{"formula": "Pr₃Ru₂Tm₂", "sg": "C2/c", "xc": "r2SCAN meta-GGA", "remark": "4f levels left out", "calculated band gap [eV]": 0.00}
{"formula": "(100) Na₂O₄PTl surface", "sg": "I4̄2m", "case": "5.6 Å film", "xc": "HISS+SOC", "calculated band gap [eV]": 4.84}
{"formula": "AlCa₁₀NbO₅₀Si₁₀Ti₈", "sg": "P1̄", "xc": "r2SCAN meta-GGA", "calculated band gap [eV]": 3.38}
{"formula": "AgBO₈S₂", "sg": "P4/ncc", "xc": "HSE06 hybrid DFT", "calculated band gap [eV]": 5.78}
{"formula": "Al₂GeMnO₆", "sg": "R3", "xc": "evGW0@r²SCAN", "calculated band gap [eV]": 4.82}
{"formula": "Na₂O₉SrV₃", "sg": "P2₁/c", "xc": "HSE06 hybrid DFT", "calculated band gap [eV]": 3.47}
{"formula": "AuCd₂In₂Rh", "sg": "P4mm", "case": "3 + 3 superlattice", "xc": "HSE06 hybrid DFT", "calculated band gap [eV]": 0.00}
{"formula": "Ge₂Hg₃K₂Se₈", "sg": "Aea2", "xc": "DD-r²SCANH with spin-orbit coupling", "calculated band gap [eV]": 2.00}
{"formula": "BaOSZn", "sg": "Cmcm", "xc": "HSE06 hybrid DFT", "calculated band gap [eV]": 3.41, "lab value": "band gap 3.9 eV (powder, diffuse reflectance)"}
{"formula": "Cs₂PdRh₂S₄", "sg": "Fmmm", "xc": "HSE06 hybrid DFT", "calculated band gap [eV]": 1.26}
{"formula": "AgAlBe₂Te₄", "sg": "I4̄2m", "xc": "r²SCAN+rVV10", "calculated band gap [eV]": 2.02}
{"formula": "PRuV", "sg": "P2₁/m", "xc": "HSE06 hybrid DFT", "calculated band gap [eV]": 0.00}
{"formula": "CLa₄Se₃", "sg": "P2/c", "xc": "r²SCAN+rVV10", "calculated band gap [eV]": 0.00}
{"formula": "Ba₂ClInO₃", "sg": "P4/nmm", "xc": "HSE06 hybrid DFT", "calculated band gap [eV]": 3.40}
{"formula": "CaAg2Se4", "sg": "I41/a", "case": "at 4 GPa", "xc": "HSE06 hybrid DFT", "calculated band gap [eV]": 1.61}
{"formula": "CaO₆RhSr₂", "sg": "P2₁/c", "xc": "HSE06 hybrid DFT", "calculated band gap [eV]": 1.32}
{"formula": "Ge2Sn3ZnO6", "sg": "P4mm", "xc": "r²SCAN+rVV10", "calculated band gap [eV]": 0.97}
{"formula": "Bi₂CdInRb", "sg": "I4̄m2", "xc": "HSE06 hybrid DFT", "calculated band gap [eV]": 0.00}
{"formula": "SrWO4", "sg": "P21/c", "xc": "HSE06 hybrid DFT", "calculated band gap [eV]": 6.33}
{"formula": "As₃Ga₂In₃P₂", "sg": "C2", "case": "on the lattice of In3Ga2P2Sb3", "xc": "HSE06 hybrid DFT", "calculated band gap [eV]": 0.20}
{"formula": "Cu₂V", "sg": "Immm", "xc": "PBEsol+DMFT", "calculated band gap [eV]": 0.00}
{"formula": "MgHgCd2S4", "sg": "I-42m", "xc": "HSE06 hybrid DFT", "calculated band gap [eV]": 2.21}
{"formula": "LaSn3NbW3O16", "sg": "P1", "xc": "HSE06 hybrid DFT", "calculated band gap [eV]": 3.61}
{"formula": "B₂CeFO₄", "sg": "Pbca", "xc": "HSE06 hybrid DFT", "calculated band gap [eV]": 4.66}
{"formula": "Al₂Ga₄S₃Te₃", "sg": "Cm", "xc": "evGW0", "calculated band gap [eV]": 1.89}
{"formula": "Ca₂IO₆Tl", "sg": "R3", "xc": "evGW0@PBEsol", "calculated band gap [eV]": 4.62}
{"formula": "Ag₄In₄S₆SeTe", "sg": "P1", "xc": "HSE06 hybrid DFT", "calculated band gap [eV]": 1.29}
{"formula": "rocksalt PbS", "xc": "G0W0 with spin-orbit coupling", "calculated band gap [eV]": 0.42, "lab value": "band gap 0.41 eV (bulk)"}
{"formula": "Cd₃MgS₃Se", "sg": "P3m1", "xc": "r2SCAN meta-GGA", "calculated band gap [eV]": 1.54}
{"formula": "Cs3Bi5Cu2S10", "sg": "Pnnm", "xc": "HSE06 hybrid DFT", "calculated band gap [eV]": 1.45}
{"formula": "Na₂O₈P₂Th", "sg": "C2/c", "xc": "HSE06 hybrid DFT", "calculated band gap [eV]": 6.90}
{"formula": "AuO₄P", "sg": "I4̄", "case": "on the lattice of AuAsO4", "xc": "r²SCANh", "calculated band gap [eV]": 2.52}